Calculated properties

Pb4Mg2Se5Te (P-3m1) was studied in PBEsol, where its elastic stiffness constant C33 equals 85.15 GPa, its elastic stiffness constant C44 equals 41.34 GPa, its Voigt-Reuss-Hill Poisson ratio ν_VRH equals 0.272, its polycrystalline longitudinal sound velocity equals 3.588 km/s, its polycrystalline shear wave velocity equals 2.007 km/s and its ΘD (elastic) equals 222.7 K.
As measured, MoSi2 (I4/mmm) has a C33 of 514.5 GPa, a C44 of 204.2 GPa and a C66 of 193.6 GPa. alpha-MoSi2 was studied in vdW-DF3-opt2, where its elastic stiffness constant C33 equals 496 GPa, its elastic stiffness constant C44 equals 195 GPa and its elastic stiffness constant C66 equals 192 GPa.
Ca2LaInN (P4/mmm) was studied in HSE06, where its elastic stiffness constant C33 equals 111.6 GPa, its elastic stiffness constant C44 equals 48.85 GPa, its Voigt-Reuss-Hill Poisson ratio ν_VRH equals 0.235, its polycrystalline longitudinal sound velocity equals 4.802 km/s, its polycrystalline shear wave velocity equals 2.828 km/s and its ΘD (elastic) equals 317.8 K.
Experimentally, Mg3Al2Si3O12 (Ia-3d) has a C44 of 90 GPa (pyrope, garnet, single crystal, 298 K). Within optB88-vdW, Mg3Al2Si3O12 (Ia-3d) is found to have an elastic stiffness constant C33 of 283 GPa, an elastic stiffness constant C44 of 85.9 GPa and an elastic stiffness constant C66 of 85.9 GPa.
LaLuV2O8 (I-4m2) was studied in PBEsol, where its elastic stiffness constant C33 equals 303.2 GPa, its elastic stiffness constant C44 equals 40.13 GPa, its Voigt-Reuss-Hill Poisson ratio ν_VRH equals 0.347, its polycrystalline longitudinal sound velocity equals 5.836 km/s, its polycrystalline shear wave velocity equals 2.824 km/s and its ΘD (elastic) equals 394.2 K.
Within r2SCAN, CaTeO4 (I4_1/a) is found to have an elastic stiffness constant C33 of 133.8 GPa, an elastic stiffness constant C44 of 33.68 GPa, a Voigt-Reuss-Hill Poisson ratio ν_VRH of 0.294, a polycrystalline longitudinal sound velocity of 5.408 km/s, a polycrystalline shear wave velocity of 2.920 km/s and a ΘD (elastic) of 410.6 K.
Hf2AlC (P63/mmc) (on the lattice of Ta2AlC) was studied in r2SCAN, where its elastic stiffness constant C33 equals 404.7 GPa, its elastic stiffness constant C44 equals 158.2 GPa, its Voigt-Reuss-Hill Poisson ratio ν_VRH equals 0.256, its polycrystalline longitudinal sound velocity equals 6.178 km/s, its polycrystalline shear wave velocity equals 3.536 km/s and its ΘD (elastic) equals 482.3 K.
Within PBEsol, WRu8 (I4/mmm) is found to have an elastic stiffness constant C33 of 499.8 GPa, an elastic stiffness constant C44 of 244.2 GPa, a Voigt-Reuss-Hill Poisson ratio ν_VRH of 0.271, a polycrystalline longitudinal sound velocity of 6.593 km/s, a polycrystalline shear wave velocity of 3.693 km/s and a ΘD (elastic) of 512.2 K.
Within PBEsol, LaZr2Ir2 (I4/mmm) is found to have an elastic stiffness constant C33 of 181.1 GPa, an elastic stiffness constant C44 of 22.97 GPa, a Voigt-Reuss-Hill Poisson ratio ν_VRH of 0.388, a polycrystalline longitudinal sound velocity of 4.133 km/s, a polycrystalline shear wave velocity of 1.768 km/s and a ΘD (elastic) of 211.6 K.
ordered Hf0.5Ti1.5P (I4mm) was studied in PBEsol, where its elastic stiffness constant C33 equals 337.6 GPa, its elastic stiffness constant C44 equals 90.11 GPa, its Voigt-Reuss-Hill Poisson ratio ν_VRH equals 0.270, its polycrystalline longitudinal sound velocity equals 6.366 km/s, its polycrystalline shear wave velocity equals 3.573 km/s and its ΘD (elastic) equals 479.9 K.
Experiment gives Sn (Fd-3m) a C44 of 36.2 GPa (gray tin). alpha-Sn (Fd-3m) was studied in revPBE+D3, where its elastic stiffness constant C33 equals 59.5 GPa, its elastic stiffness constant C44 equals 28.4 GPa and its elastic stiffness constant C66 equals 28.4 GPa.
Experiment gives UO2 (Fm-3m) a C44 of 60 GPa (fluorite). Within revTPSS, uraninite (UO2) is found to have an elastic stiffness constant C33 of 367 GPa, an elastic stiffness constant C44 of 74.0 GPa and an elastic stiffness constant C66 of 74.0 GPa.
Within r2SCAN+D3(BJ), BI3 (P6_3/m) (8 GPa) is found to have an elastic stiffness constant C33 of 74.38 GPa, an elastic stiffness constant C44 of 17.07 GPa and a Voigt-Reuss-Hill Poisson ratio ν_VRH of 0.279.
skutterudite RhAs3 was studied in HSE06, where its elastic stiffness constant C33 equals 261 GPa, its elastic stiffness constant C44 equals 84.1 GPa and its elastic stiffness constant C66 equals 84.1 GPa.
ScCdAlO4 (R3m) was studied in PBEsol, where its elastic stiffness constant C33 equals 300.2 GPa, its elastic stiffness constant C44 equals 16.06 GPa, its Voigt-Reuss-Hill Poisson ratio ν_VRH equals 0.401, its polycrystalline longitudinal sound velocity equals 6.549 km/s, its polycrystalline shear wave velocity equals 2.667 km/s and its ΘD (elastic) equals 395.8 K.